Simulation summary

NaLuPd6O8 (Pm-3) was studied in HSE06, where its calculated band gap equals 0.51 eV.
Cd16S15 (I-43m) was studied in r2SCAN+rVV10, where its calculated band gap equals 2.23 eV.
When unstrained MgSiP2 (chalcopyrite, I-42d) is measured, the band gap is 2.34 eV (UV-vis-NIR transmittance). Within HSE06, chalcopyrite MgSiP2 (I-42d) (-1.5% uniaxial strain along [001]) is found to have a calculated band gap of 1.92 eV.
W2CoAl3 (R-3m) was studied in LDA (VWN), where its calculated band gap equals 0.00 eV.
Cs3PdS2 (R-3c) was studied in r2SCAN+rVV10, where its calculated band gap equals 0.11 eV.
NaGaSe2 (I-42d) was studied in TM, where its calculated band gap equals 2.02 eV.
Within HSE03, BaGeSb (P-6m2) is found to have a calculated band gap of 0.00 eV.
Within r2SCAN, Ta8V (I4/mmm) is found to have a calculated band gap of 0.00 eV.
Within HSE06, HfRuGe (P-6m2) (at the lattice parameters of NbRuGe) is found to have a calculated band gap of 0.00 eV.
Experiment gives KF (Fm-3m) a band gap of 10.7 eV (rocksalt). B1 potassium fluoride (geometry: r2SCAN) was studied in LC-ωPBE, where its calculated band gap equals 13.99 eV.
Zn3HgSe4 (Amm2) was studied in evGW0@PBEsol, where its calculated band gap equals 1.42 eV.
Within HSE06, Ni8RhSe8 (Fm-3m) is found to have a calculated band gap of 0.00 eV.
Within HSE06, Na2NbOF5 (Cm) is found to have a calculated band gap of 6.31 eV.
Within r2SCAN, Ta5Nb5Mo2 (C2/m) is found to have a calculated band gap of 0.00 eV.
Within r2SCAN+rVV10, PTeS3 (P21/c) is found to have a calculated band gap of 1.16 eV.
HfWGaC (P-3m1) was studied in AM05, where its calculated band gap equals 0.00 eV.
Within HSE06, Cd3STe2 (P3m1) is found to have a calculated band gap of 0.99 eV.
Within r2SCAN+rVV10, Nb5Sb2Te2 (C2/m) is found to have a calculated band gap of 0.00 eV.
In the lab, SrGeO3 (Pm-3m) shows a band gap of 2.7 eV (cubic perovskite). SrGeO3 (Pm-3m) was studied in HSE06, where its calculated band gap equals 2.08 eV.
Within HSE06, Ba2PmPaS6 (P21/c) (remark: 4f levels left out) is found to have a calculated band gap of 3.16 eV.
AgPbAlTe3 (Cm) (at the lattice parameters of AgCdAlTe3) was studied in r2SCAN0, where its calculated band gap equals 1.87 eV.
Within HSE06, La2ZnFeO6 (R-3) is found to have a calculated band gap of 0.00 eV.
Within HSE06, Rb2PuZrSe4 (P2/m) is found to have a calculated band gap of 0.00 eV.
Pd8SbP2 (C2/m) (-1.5% (100) biaxial strain) was studied in HSE06, where its calculated band gap equals 0.00 eV.
When unstrained Cu3N (Pm-3m) is measured, the band gap is 1.75 eV. Within LC-ωPBE, copper(I) nitride (Pm-3m) (-0.8% (110) biaxial strain) is found to have a calculated band gap of 4.80 eV.
Within PBEsol+DMFT, MnRu3Co2 (Amm2) is found to have a calculated band gap of 0.00 eV.
Experiment gives LaNiO3 (phase not stated) a band gap of 0 eV (metallic, no gap). Within HSE06, LaNiO3 (P4/mbm) is found to have a calculated band gap of 0.00 eV.
Within an optimally tuned hybrid with spin-orbit coupling, MgIn2SnO6 (Ibca) is found to have a calculated band gap of 3.84 eV.
Cs3Rh2O6 (R-3) was studied in HSE06, where its calculated band gap equals 0.43 eV.
Within GW (G0W0@r2SCAN), Cd7TlP16 (P1) (start: r²SCAN) is found to have a calculated band gap of 0.86 eV.
Within r2SCAN, Li3Eu2NbN4 (C2/c) is found to have a calculated band gap of 0.35 eV.
Within optB86b-vdW, In2Ga2SSe3 (Pm) (-1% (001) biaxial strain) is found to have a calculated band gap of 0.84 eV.